| Element | First electron affinity (eV) |
|---|---|
| gold (Au) | 2.31 |
| oxygen (O) | 1.46 |
| rhodium (Rh) | 1.14 |
| silver (Ag) | 1.30 |
| calcium (Ca) | 0.025 |
| ytterbium (Yb) | unbound |